First-principles data

[r²SCAN+rVV10] Cd₃As₂ (cadmium arsenide) in P4₂/nmc, No. 137: net magnetization = 0.00 μ_B/atom
[PBEsol] awaruite (Ni₃Fe), (111) surface, 6.0 Å thick film: net magnetization = 1.22 μ_B/atom
[HSE06+D3] ScAlSb₂O₆ in R3, No. 146: net magnetization = 0.00 μ_B/atom
[r2SCAN] LaIrAs in I41md: net magnetization = 0.00 μ_B/atom
[r²SCAN+rVV10] CsFeSe₂ (cesium iron selenide) in Immm, No. 71: net magnetization = 0.00 μ_B/atom
[r²SCAN+rVV10] PbPdTe (lead palladium telluride) in P2₁3, No. 198: net magnetization = 0.00 μ_B/atom
[rev-vdW-DF2] Rb₂C₆I in P3̄m1, No. 164: net magnetization = 0.00 μ_B/atom
[PBE] Mg4PdPt in I4/mcm: net magnetization = 0.00 μ_B/atom
[r²SCAN+rVV10] NiP₈ (nickel phosphide) in C2/m, No. 12: net magnetization = 0.00 μ_B/atom
[r²SCAN+D4] ordered GaSe₀.₅S₀.₅ in P3m1, No. 156: net magnetization = 0.00 μ_B/atom
[r2SCAN] Mo-Ru-Be compound MoRu₂Be₂₀ in Fd3̄m, No. 227: net magnetization = 0.00 μ_B/atom
[HSE06] TiGeSiO₆ in Ima2, No. 46: net magnetization = 0.00 μ_B/atom
[r2SCAN] YCu₃Se₃ (yttrium copper selenide) in R3̄, No. 148: net magnetization = 0.00 μ_B/atom
[r2SCAN] SrMnZnGe2 in I-4m2: net magnetization = 0.78 μ_B/atom
[r2SCAN] Sc₃AlO (scandium aluminum oxide) in Pm3̄m, No. 221: net magnetization = 0.00 μ_B/atom
[r2SCAN] ZnReF6 in R-3: net magnetization = 0.00 μ_B/atom
[r2SCAN] α-NaNH₂: net magnetization = 0.00 μ_B/atom
[r²SCAN+rVV10] Rb₅Sb₄ (rubidium antimonide) in C2/m, No. 12: net magnetization = 0.00 μ_B/atom
[r2SCAN] Y₄Ag₃Si (yttrium silver silicide) in P4/mmm, No. 123: net magnetization = 0.00 μ_B/atom
[r2SCAN] Y-Pb compound YPb₃ in Pm3̄m, No. 221: net magnetization = 0.00 μ_B/atom
[r2SCAN] La₂RuC (lanthanum ruthenium carbide) in R3̄m, No. 166: net magnetization = 0.17 μ_B/atom
[r²SCAN+rVV10] HfZr₂I₆ (hafnium zirconium iodide) in C2/m, No. 12: net magnetization = 0.00 μ_B/atom
[rev-vdW-DF2] Tl2BrF in I-4m2: net magnetization = 0.00 μ_B/atom
[r2SCAN] CuCr2O4 in I41md: net magnetization = 0.00 μ_B/atom; vs observed: CuCr2O4 (I41/amd): net moment = 0.104 μB/atom (at 2 K, by SQUID magnetometry, on a powder)
[r2SCAN] perovskite BaSnO₃: net magnetization = 0.00 μ_B/atom
[HSE06] NaMn₂AuP₂ (sodium manganese gold phosphide) in I4mm, No. 107: net magnetization = 0.00 μ_B/atom
[PBE] Li-Ga-Al compound LiGaAl in Cmcm, No. 63: net magnetization = 0.00 μ_B/atom
[r²SCAN+rVV10] RbLiY2Se4 in R-3m: net magnetization = 0.00 μ_B/atom
[r²SCAN+U] Na₂NiTiO₄ (sodium nickel titanium oxide) in P2/c, No. 13: net magnetization = 0.00 μ_B/atom
[r2SCAN] RbReO₄ (rubidium rhenium oxide) in P2₁/c, No. 14: net magnetization = 0.00 μ_B/atom
[PBE] Y-Pt-Ga compound YPt₂Ga₂ in I4/mmm, No. 139: net magnetization = 0.00 μ_B/atom
[r2SCAN] Ca₃WO₆ (calcium tungsten oxide) in P2₁/c, No. 14: net magnetization = 0.00 μ_B/atom